When RhIrW2 [Pmm2, No. 25] is calculated with r2SCAN+SOC, the formation energy is -0.2 eV/atom.

We ran MACE-MPA-0 (machine-learned potential) on BaO4 [C2/c, No. 15] and found that its formation energy is -1.3 eV/atom.

We ran r²SCAN on RuScBiO6 [P-31c, No. 163] and found that its formation energy is -1.8 eV/atom.

In the lab, IrGe (Pnma) shows a formation enthalpy of -66.21 kJ/mol, or -0.3431 eV/atom (direct synthesis calorimetry). We ran OFR2 on IrGe [Pnma] and found that its formation energy is -0.3 eV/atom.

When Ti2TlF7 [Cmmm, No. 65] is calculated with r2SCAN+U, the formation energy is -3.4 eV/atom.

When Sc6Mg2C [Fm-3m, No. 225] is calculated with MS1, the formation energy is -0.2 eV/atom.

We ran r²SCAN on SnZnAu14 [P4/mmm, No. 123] and found that its formation energy is 0.0 eV/atom.

When Al5N3As2 [C2] is calculated with r²SCAN, the formation energy is -1.0 eV/atom.